Simulation summary

Crystal	Symmetry	System	expt.	Method	Remark	Result
monoclinic Sc2GeO5	C2/c, monoclinic	-	-	r²SCAN	-	minimum Ge–O interatomic distance 1.74 angstrom; minimum Sc–O interatomic distance 2.04 angstrom
NbTe5	P21/m	-	-	r²SCAN+D4	-	interlayer slip barrier per unit area 3.93 meV Å⁻²; sliding barrier ΔE_slide (larger value if there are two inequivalent gaps) 3.93 meV Å⁻²
orthorhombic MnFe2Ni3	Amm2, orthorhombic	-	-	r²SCAN	-	magnetic moment 1.8 μB/atom
monoclinic Ba2SrY2Cu2PtO10	C2/m, monoclinic	-	-	HSE06	-	computed band gap 3.5 eV
hexagonal Hf2N2Se	P6_3/mmc, hexagonal	-	-	PBEsol	-	directional harmonic mean hole mass ⟨1/mh*⟩⁻¹ 0.389 m_0; polycrystalline shear modulus in the Voigt-Reuss-Hill approximation 79.22 GPa; VRH-averaged elastic modulus E 206.2 GPa; single-crystal elastic constant C11 287.5 GPa; single-crystal elastic constant C12 157.0 GPa
triclinic C12H4N2S2	P-1, triclinic	-	-	r²SCAN+rVV10	-	elastic stiffness C45 -1.7 GPa; elastic stiffness C46 0.1 GPa; elastic stiffness C56 1.0 GPa
cubic Y3AlO	Pm-3m, cubic	neutral Al(Y), 40-atom supercell, referenced to the pure elements	-	MACE-MPA-0 (machine-learned potential)	-	formation energy E_f 1.5 eV
orthorhombic CePtGa	Pnma, orthorhombic	-	-	r²SCAN	-	DOS(EF) (with SOC) 1.11 per eV per atom
rhombohedral Na3CdIn3Cl8	R-3m, rhombohedral	-	-	r²SCAN + SOC	-	spin splitting ΔEVB 0.00 meV; valence-band spin-splitting strength αv 0.00 eV Å; spin-splitting energy ΔE (CB) 0.00 meV; spin-splitting strength α in the conduction band 0.00 eV Å
CsGaSe3	Cc	-	CsGaSe3 (monoclinic, one-dimensional chains with diselenide units, P21/c): band gap = 2.17 eV (powder, UV/vis diffuse reflectance)	HSE06	doubtful: the k-points may have missed a band edge, or a crossing of bands	computed Eg^dir 2.892 eV
Ruddlesden–Popper Sr3Ti2O7	I4/mmm	Sr 3d core level, reference: strontium, in space group 225	-	r²SCAN	-	binding energy with respect to the top of the valence band 131.26 eV; core-level shift (CLS) -2.94 eV; initial-state contribution to the core-level shift -4.48 eV; screening contribution to ΔEB 1.54 eV
rhombohedral Ba2SrMnReO8	R3m, rhombohedral	-	-	r²SCAN	-	V/N 16 Å^3/atom
layered LiNbO2	-	evaluated at temperature T = 300 K	-	r²SCAN	-	ω at 50% κph accumulation 184 cm-1; ω at 90% κph accumulation 307 cm-1
H2SO4	C2/c	-	-	r²SCAN+rVV10	-	elastic stiffness C11 77.7 GPa; elastic stiffness C12 15.9 GPa; elastic stiffness C13 4.3 GPa; elastic stiffness C22 22.8 GPa; elastic stiffness C23 12.7 GPa; elastic stiffness C33 26.3 GPa
Mg2Zn2Ga7	C2/m	-	-	r²SCAN	-	V/N 18 Å^3/atom
monoclinic TlCuPSe3	P2_1/c, monoclinic	-	volume = 24.70 Å³/atom (175 K, diffraction)	r²SCAN	-	V/N 26 Å^3/atom
monoclinic CeZrF7	P2_1, monoclinic	-	-	r²SCAN+U	-	minimum Zr–F interatomic distance 2.01 angstrom; minimum Ce–F interatomic distance 2.28 angstrom
Pd2CrSe6	C2/m	-	-	r²SCAN+rVV10	-	computed Eg (1L) 0.00 eV
monoclinic BaVO2(PO4)	P2_1/c, monoclinic	evaluated at temperature T = 300 K	-	r²SCAN	-	phonon thermal conductivity along the a axis 1.3 W/(m·K); lattice thermal conductivity along the b axis 1.8 W/(m·K); lattice thermal conductivity along the c axis 2.0 W/(m·K)
orthorhombic Ca2PN3(0 0 1)	Cmce, orthorhombic	11.2 Å thin film	-	PBEsol	-	computed Eg^dir 2.649 eV
HfVO4	C2/m	-	-	r²SCAN+U	-	first moment of the normalized hafnium partial phonon density of states 165 cm-1; first moment of the normalized vanadium partial phonon density of states 331 cm-1; first moment of the normalized oxygen partial phonon density of states 445 cm-1
tetragonal Cu2AuZn	I-4m2, tetragonal	-	-	r²SCAN	-	V/N 14 Å^3/atom
Y9Al5S21	R3	-	-	r²SCAN	-	electron density-of-states effective mass 2.5 m_0; effective density of states in the conduction band at 300 K 1e+20 per cm³; energy separation to the next conduction band 0.02 eV; mh* 1.3 m_0; hole DOS effective mass 1.8 m_0; valence-band effective DOS at 300 K 6.1e+19 per cm³
orthorhombic LaInO3	Pnma	on the r2SCAN structure	-	G0W0@r²SCAN	-	computed band gap 4.7 eV